First-principles data

compound, symmetry, case, method, remark, result, expt.
Fe11Os5(100) surface, P4/mmm, -, r2SCAN meta-GGA, -, surface energy σ 3.00 J m-2, -
Sr3Au2Si4, C2/m, -, r2SCAN meta-GGA, "metallic, and in good metals electrons carry most of the heat", K/G 1.70; longitudinal wave velocity 4.52 km/s; S-wave velocity VS 2.59 km/s; average acoustic velocity 2.88 km/s; Debye temp. 297 K; minimum lattice thermal conductivity κ_min 0.65 W/(m·K), -
TlFeS2, C2/m, -, HSE06 hybrid DFT, -, computed min. direct gap 2.45 eV; bandgap calculated with spin–orbit coupling (SOC) 2.28 eV, -
melt-quenched amorphous TiO2, -, zinc on the titanium site, HSE06 hybrid DFT, this method missed its lab check; a learned potential made the glass, "standard deviation over sites of the vertical charge transition level above the VBM, charge -1 to -2 0.37 eV; standard deviation over sites of the vertical charge transition level above the VBM, charge -2 to -1 0.13 eV", -
Ge-I, -, gallium–aluminum defect pair (Ga_Ge–Al_Ge), HSE06 hybrid DFT, -, total magnetisation (charge state -1) 1 μ_B, -
β-Er2Si2O7, -, -, r2SCAN meta-GGA, -, bulk modulus (K) 154 GPa, -
RbPaNpO6, Imma, -, HSE06 hybrid DFT, -, computed min. direct gap 3.78 eV, -
VW2N3, Cm, -, AM05, -, computed bandgap energy 0.00 eV, -
Ta2Co, I4/mcm, -2% biaxial strain in the (001) plane, HSE06 hybrid DFT, without LO-TO splitting, top zone-centre optical mode 322 cm^-1, -
Rb4Zr3Te16, C2/c, -, r2SCAN+rVV10, -, average volume per atom 35.9 Å3/atom, "volume = 35.64 Å³/atom (293 K, diffraction)"
YVO3, C2/c, -, r2SCAN+U, -, VB1–VB2 splitting in the spin channel of the VBM 0.04 eV, -
V2Te, P4/nmm, -, rVV10, -, minimum optical phonon frequency ω_min at the Γ point (imaginary modes negative) 31.35 cm^-1, -